At the r2SCAN meta-GGA level, GaN (P42/mnm) (remark: without LO-TO splitting) shows a highest zone-center phonon frequency of 751 cm-1. Experimentally, GaN (F-43m) has a highest zone-centre phonon of 552 cm⁻¹. According to DFT (PBEsol), RhIrMo2 (P4/mmm, #123) (remark: without LO-TO splitting) has a highest zone-center phonon frequency of 205 cm-1. According to HSE06 hybrid DFT, 1T-palladium ditelluride (uniaxial strain ε = +2% along [11-20]) (remark: without LO-TO splitting) has a highest zone-center phonon frequency of 187 cm-1. According to PET-OMat-S+D3(BJ) (machine-learned potential), GaInS2 (R3m, #160) (uniaxial strain ε = +1% along [0001]) (remark: without LO-TO splitting) has a highest zone-center phonon frequency of 331 cm-1. According to DFT (PBEsol), tripotassium vanadate (I-42m, #121) (remark: without LO-TO splitting) has a highest zone-center phonon frequency of 813 cm-1. At the revPBE0 level, PbBr2 (Fm-3m) (remark: without LO-TO splitting) shows a highest zone-center phonon frequency of 108 cm-1. At the DFT (PBEsol) level, Li2GeSe2Te (Imm2, #44) (ε_biax = +1.5% in the (001) plane) (remark: without LO-TO splitting) shows a highest zone-center phonon frequency of 367 cm-1. At the r2SCAN meta-GGA level, Al4NAs2Bi (I-4, #82) (remark: without LO-TO splitting) shows a highest zone-center phonon frequency of 548 cm-1. According to HSE06 hybrid DFT, GaCoIr2 (P4/mmm, #123) (remark: not the ground state; doubtful; without LO-TO splitting) has a highest zone-center phonon frequency of 253 cm-1. According to HSE06 hybrid DFT, rhombohedral chromium(III) bromide (remark: without LO-TO splitting) has a highest zone-center phonon frequency of 312 cm-1. Experimentally, it has a highest zone-centre phonon of 278 cm⁻¹ (rhombohedral BiI3 type, single crystal, Raman spectroscopy). According to DFT (PBEsol), Pt2Nb (Immm, #71) (shear strain of +3% between the [100] and [001] directions) (remark: without LO-TO splitting) has a highest zone-center phonon frequency of 199 cm-1. According to r2SCAN+rVV10, MgRa2Cl6 (P21/c, #14) (remark: without LO-TO splitting) has a highest zone-center phonon frequency of 326 cm-1. At the HSE06 hybrid DFT level, MgMoN2 (P63/mmc) (+1.5% biaxial strain in the (10-10) plane) (remark: without LO-TO splitting) shows a highest zone-center phonon frequency of 799 cm-1. At the SOGGA level, BiAu3Na2KSb (R3m, #160) (remark: without LO-TO splitting) shows a highest zone-center phonon frequency of 192 cm-1. According to SevenNet-l3i5 (machine-learned potential), C5Sn3 (R3m) (remark: without LO-TO splitting) has a highest zone-center phonon frequency of 1131 cm-1. According to MACE-MPA-0 (machine-learned potential), ZnCdMg2O4 (P-4m2, #115) (remark: without LO-TO splitting) has a highest zone-center phonon frequency of 567 cm-1. According to r2SCAN meta-GGA, Be2AsN3 (Cmc21, #36) (at a pressure of 10 GPa) (remark: without LO-TO splitting) has a highest zone-center phonon frequency of 885 cm-1. According to r2SCAN+rVV10, AgScSnSe4 (Imma) (remark: without LO-TO splitting) has a highest zone-center phonon frequency of 274 cm-1. According to GFN1-xTB (tight binding), Sn7Si3 (R3m, #160) (remark: without LO-TO splitting) has a highest zone-center phonon frequency of 474 cm-1. At the r2SCAN+U level, ferrous fluoride (Pbcn, #60) (remark: has imaginary modes; without LO-TO splitting) shows a highest zone-center phonon frequency of 499 cm-1. Experimentally, FeF2 (P42/mnm) has a highest zone-centre phonon of 494 cm⁻¹ (Raman). At the r2SCAN meta-GGA level, PdIrMg4Si2 (P-6m2, #187) (remark: without LO-TO splitting) shows a highest zone-center phonon frequency of 350 cm-1. At the rVV10 level, C6H3Cl2NO2 (P21/m, #11) (remark: without LO-TO splitting) shows a highest zone-center phonon frequency of 3140 cm-1. At the PET-OMat-S (machine-learned potential) level, PbGe2Te3 (Cm, #8) (remark: without LO-TO splitting) shows a highest zone-center phonon frequency of 150 cm-1. According to DFT (PBEsol), Al2CuAg (Pmm2, #25) (remark: without LO-TO splitting) has a highest zone-center phonon frequency of 299 cm-1. At the r2SCAN meta-GGA level, scandium sesquisulfide (C2/c, #15) (remark: without LO-TO splitting) shows a highest zone-center phonon frequency of 360 cm-1. At the r2SCAN meta-GGA level, Sr2SiN2F2 (P-3m1, #164) (remark: without LO-TO splitting) shows a highest zone-center phonon frequency of 1302 cm-1. According to r2SCAN meta-GGA, orthorhombic perovskite BTO (shear strain of +1.5% between the [001] and [010] directions) (remark: without LO-TO splitting) has a highest zone-center phonon frequency of 546 cm-1. When unstrained BaTiO3 (Amm2) is measured, the highest zone-centre phonon is 532 cm⁻¹ (Raman scattering). According to r2SCAN+rVV10, Ti2Se9 (P-1, #2) (remark: without LO-TO splitting) has a highest zone-center phonon frequency of 355 cm-1. According to DFT (PBEsol), gallium(III) phosphide (R-3m, #166) (remark: without LO-TO splitting) has a highest zone-center phonon frequency of 459 cm-1. Measurements on GaP (F-43m) find a highest zone-centre phonon of 366 cm⁻¹ (300 K, infrared reflectivity). According to r2SCAN+D3(BJ), C8H7Cl4N2O2 (P21/m, #11) (at a pressure of 4.5 GPa) (remark: doubtful: the cell may not be fully relaxed; without LO-TO splitting) has a highest zone-center phonon frequency of 3560 cm-1. At the r2SCAN meta-GGA level, antiperovskite AlSc3C (Pm-3m, #221) (remark: without LO-TO splitting) shows a highest zone-center phonon frequency of 469 cm-1. At the GFN1-xTB (tight binding) level, Bi2MgTe4 (R-3m, #166) (shear strain of +3.6% between the [0001] and [1-100] directions) (remark: without LO-TO splitting) shows a highest zone-center phonon frequency of 276 cm-1.